DFT results

rVV10 predicts that CsLu7Se11 (cesium lutetium selenide) (Cmce, no. 64) has a volume of 29 Å³ per atom. As measured, it has a volume of 28.19 Å³/atom (293 K, diffraction).
DFT (r2SCAN) gives WAu2 intermetallic (Cmcm, no. 63) a volume of 17 Å³ per atom.
r2SCAN+rVV10 gives La5Te7 (lanthanum telluride) (C2/m, no. 12) a volume of 37 Å³ per atom.
TM predicts that HgPd2Cu3 intermetallic (P-3m1, no. 164) has a volume of 14 Å³ per atom.